formula	symmetry	system	theory	remark	result	measured
Pt2PdAl	Fmmm	-	HSE06	-	volume 14.6 Å³ per atom	-
RbMoO3(IO3)	Pna21	Rb self-interstitial (Rb_i), in equilibrium with the phases into which the crystal would decompose	r²SCAN with HSE06 band edges	further charges may be stable	formation energy with Fermi level at valence band top (charge 0) 2.88 eV	-
Pt2IrTe6	P-31m	-	r²SCAN+rVV10	-	interband ε2 (3 eV) 15; interband ε2 (5 eV) 6.9	-
BaTi(AsO4)2	C2/m	electrons	r²SCAN + SOC	-	highest power factor over relaxation time (300 K) 7.2 ×10¹⁰ W/(m K² s); highest power factor over relaxation time (600 K) 13 ×10¹⁰ W/(m K² s); highest power factor over relaxation time (900 K) 18 ×10¹⁰ W/(m K² s)	-
orthorhombic CsPbBr3 (001)	-	terminated by 2 Br, with Br beneath	r²SCAN+rVV10	-	tensile surface stress averaged over directions 0.0 N/m	-
CsAg3Se2	C2/m	-	r2SCAN	-	formation energy -0.54 eV per atom	-
trirutile CoTa2O6	-	-	r²SCAN+U	-	Neel temperature 0.82 K; mean field temperature 11 K; Curie Weiss temperature -8.5 K	Néel temperature 6.6 K
AgGa5Al4	C2/m	-	r2SCAN	-	mean Bader charge (Ag) -1.01 e; mean Bader charge (Ga) -0.42 e; mean Bader charge (Al) 0.78 e	-
Cs2Te	Pnma	-	r²SCAN+rVV10	-	energy above hull 0.0 meV/atom; cohesive energy 2.61 eV/atom; density 4.48 g/cm³; formation energy with spin-orbit coupling -1.255 eV/atom	density 4.3 g/cm³ (pycnometric), formation enthalpy -363 kJ/mol (at 298.15 K, by solution calorimetry)
La6Co2Ni	P-31m	-	r²SCAN+rVV10	-	bulk modulus 21 GPa	-
CsAgHgSe2	Cmme	-	r²SCAN+rVV10	-	electron effective mass 0.27 electron masses	-
VIr2Rh	P4/mmm	-	HSE06	-	volume 13.5 Å³ per atom	-
CaAl2Si2-type BaCd2As2	-	In on the Cd site (In_Cd), in the growth that favours it most	r²SCAN+rVV10 with HSE06 band edges	-	formation energy with Fermi level at valence band top (charge +1) -0.32 eV; formation energy with Fermi level at valence band top (charge 0) 0.66 eV	-
Mg2VO3	P-3m1	-	Boltzmann equation in r²SCAN	-	share of the lattice thermal conductivity that is tunnelling between modes at 300 K by the Boltzmann equation in r2SCAN 0.83 %; mean width of the phonons, as a share of their frequency, at 300 K by the Boltzmann equation in r2SCAN 0.57 %	-
C7H6BrN3O	P-1	-	r²SCAN+rVV10	-	bulk modulus 16 GPa	-
orthorhombic Lu2Mo3O12	-	small hole polaron	r2SCAN	-	trapping energy 0.65 eV; level above valence band 1.59 eV; distortion energy 0.94 eV; hopping barrier 0.24 eV	-
LiCuPu2O8	Cmmm	-	r2SCAN	-	sizes of spin moments (with spin-orbit coupling, Cu) 0.61 μB; sizes of spin moments (with spin-orbit coupling, Pu) 1.34 μB	-
Ag2PbCuBr6	P1	-	r²SCAN+U+rVV10	-	states at Fermi level with spin-orbit coupling 0.33 per eV per atom	-
Ba3NF3	P21/m	S on the F site (S_F), site 2e at 0.65 0.25 0.61	r²SCAN with HSE06 band edges	further charges may be stable	emission width at 300 K (electron capture at charge 0) 0.46 eV	-
La2NiAs2	P63/mmc	-	r2SCAN	-	plasma frequency 1.33 eV; rms Fermi velocity 2.94 ×10⁵ m/s; resistivity times mean free path 84.9 ×10⁻¹⁶ Ω m²; lowest plasma frequency 1.06 eV; highest plasma frequency 1.45 eV; resistivity times mean free path along best axis 73.3 ×10⁻¹⁶ Ω m²	-
PtZn2	P-3m1	-	vdW-DF-C09	-	lowest optical phonon at the zone centre (negative if imaginary) 67.97 cm⁻¹	-
Mg4SSe2Te	P-4m2	+0.8% uniaxial strain along [110]	EV93	-	mean electronic relative permittivity 4.384; long-wavelength refractive index (mean over directions) 2.094	-
Ti2CrMn2Fe	C2/m	-	r2SCAN	doubtful	density of states within about 0.2 eV of the Fermi level 0.673 states/eV per atom; spin polarisation near the Fermi level 9.84 %; largest spin moment on one atom 2.524 μB	-
ZnCoTeO6	P-31c	-	r²SCAN+U	-	rms displacement along one axis at 0 K (Zn) 0.044 Å; rms displacement along one axis at 0 K (Co) 0.034 Å; rms displacement along one axis at 0 K (Te) 0.029 Å; rms displacement along one axis at 0 K (O) 0.052 Å	-